Calculated properties

Compound	Symmetry	System	Functional	Remark	Result	experiment
cuspidine-type La$_{4}$Ga$_{2}$O$_{9}$	-	electron carriers	HSE06	-	highest power factor over relaxation time (300 K) 2.8 ×10¹⁰ W/(m K² s); highest power factor over relaxation time (600 K) 8.3 ×10¹⁰ W/(m K² s); highest power factor over relaxation time (900 K) 13 ×10¹⁰ W/(m K² s)	-
NaCu4F8	C2/m	-	r2SCAN	-	magnetisation 0.19 T; spin polarisation at Fermi level -100 %	-
ordered WSi$_{0.5}$Ge$_{1.5}$	Amm2, #38	-	r2SCAN	doubtful: the cell and its end members may not have kept one structure	energy of mixing from WSi2 and WGe2 in the Cmcm structure 26.58 meV/atom	-
Bi$_{3}$Al$_{5}$O$_{12}$	Ia$\bar{3}$d, #230	-	r2SCAN	-	nearest neighbours (Al–O) 1.78 Å; nearest neighbours (Bi–O) 2.40 Å	-
Y$_{2}$NiPd$_{3}$Ge$_{4}$	P$\bar{4}$m2, #115	-	r2SCAN	-	reflectance (450 nm) 44 %; reflectance (550 nm) 46 %; reflectance (633 nm) 58 %; reflectance (650 nm) 61 %	-
LaCuSb	P$\bar{6}$m2, #187	-	r2SCAN	without LO-TO splitting	highest zone-center phonon frequency 213 cm-1	-
Na4Zr2Si3O12	R-3c	-	r2SCAN	-	bulk modulus 102 GPa	-
TlMnF$_{4}$·H$_{2}$O	C2/c, #15	-	r2SCAN+U	-	effective density of valence states at 300 K 8.5e+20 per cm³; distance to the next valence band of its spin 0.00 eV; distance to the valence top of the other spin 0.48 eV	-
tetragonal CaSnSi₄O₁₀	No. 130	-	r2SCAN	-	electron density of states mass 0.86 m_e; effective density of conduction states at 300 K 2e+19 per cm³; distance to the next conduction band 0.21 eV; hole mass 18 m_e; hole density of states mass 19 m_e; effective density of valence states at 300 K 2.1e+21 per cm³	-
MgTa$_{2}$N$_{4}$	Cmcm, #63	electron carriers	HSE06 + SOC	-	Seebeck coefficient at 600 K (doping 1e+18 per cm³) -563 μV/K; Seebeck coefficient at 600 K (doping 1e+19 per cm³) -366 μV/K; Seebeck coefficient at 600 K (doping 1e+20 per cm³) -179 μV/K; Seebeck coefficient at 600 K (doping 1e+21 per cm³) -57 μV/K	-
Cs$_{2}$CdF$_{4}$	I4/mmm, #139	at the lattice parameters of Cs$_{2}$MnF$_{4}$	r2SCAN	-	calculated band gap 4.81 eV	-
zinc-blende boron monoarsenide	F$\bar{4}$3m, #216	C diffusing interstitially, q=0, unpaired electrons: 2	r2SCAN	If the spin changes on the way, to 0 unpaired electrons, the barrier in r2SCAN could be as low as 0.84 eV; If the spin changes on the way, to 0 unpaired electrons, the barrier in HSE06 could be as low as 0.78 eV	migration barrier (in all three dimensions) 1.03 eV	-
La$_{2}$Pd$_{3}$PtIn$_{2}$	P3m1, #156	-	r2SCAN	-	colour CIELAB (L*) 69; colour CIELAB (a*) 13; colour CIELAB (b*) -1; colour CIELAB (C*) 13	-
alpha-quartz silicon(IV) oxide	-	Li$_{\mathrm{i}}$-Zr$_{\mathrm{Si}}$ complex	HSE06	the host may rearrange around Zr_Si–Li_i(-1)	transition level above valence band (0/-1) 6.31 eV; transition level below conduction band (0/-1) 1.47 eV	-
Lu$_{5}$Ru$_{2}$O$_{12}$	C2/m, #12	-	r2SCAN	-	elastic constant (C46) 9.8 GPa	-
KCu$_{3}$O$_{2}$(AsO$_{4}$)$_{2}$	C2/m, #12	-	r2SCAN	-	net magnetic moment 0.12 μB/atom	-
Ga$_{2}$Si$_{2}$O$_{7}$	P2$_{1}$/c, #14	electron carriers	r2SCAN + SOC	-	Seebeck coefficient at 600 K (doping 1e+18 per cm³) -468 μV/K; Seebeck coefficient at 600 K (doping 1e+19 per cm³) -273 μV/K; Seebeck coefficient at 600 K (doping 1e+20 per cm³) -106 μV/K	-
2H-germanium	-	As$_{\mathrm{Ge}}$ defect	r2SCAN with HSE06 band edges	further charges may be stable	transition level above valence band (+1/0) 0.38 eV; transition level below conduction band (+1/0) 0.01 eV	Ge (Fd-3m): defect level below the conduction band = 0.013 eV (for As, donor, substitutional); Ge (diamond, Fd-3m): defect level below the conduction band = 0.013 eV (for As, donor)
Ru4SnGe3	R3	carriers: holes, per-atom: 0.1	r2SCAN	-	superconducting temperature with 0.1 holes per atom in r2SCAN 0.0 K; superconducting temperature by anisotropic theory with 0.1 holes per atom in r2SCAN 0.0 K; electron-phonon coupling λ with 0.1 holes per atom in r2SCAN 0.19; logarithmic mean energy of the phonons that couple with 0.1 holes per atom in r2SCAN 17.4 meV	-
caesium iodide (CsI)	Fm$\bar{3}$m, #225	-	r2SCAN+rVV10	without LO-TO splitting	highest zone-center phonon frequency 69 cm-1	CsI (Pm-3m): highest zone-centre phonon = 63.71 cm⁻¹ (measured phonon dispersion)
C$_{22}$H$_{28}$Cd$_{2}$Cl$_{2}$N$_{4}$O$_{6}$	P$\bar{1}$, #2	-	HSE06	-	calculated band gap 4.64 eV	-
TiPdB	Cmcm, #63	-	r2SCAN	-	formation energy -0.81 eV/atom	-
La$_{2}$CuGaSe$_{5}$	Cmc2$_{1}$, #36	-	r2SCAN+rVV10	-	hole mass (along b) 0.52 m_e; hole mass (along a) 1.0 m_e; hole mass (along c) 1.8 m_e	-
CuSi$_{2}$P$_{3}$	Imm2, #44	-3% (100) biaxial strain	PBEsol	-	volume 17.1 Å³/atom	-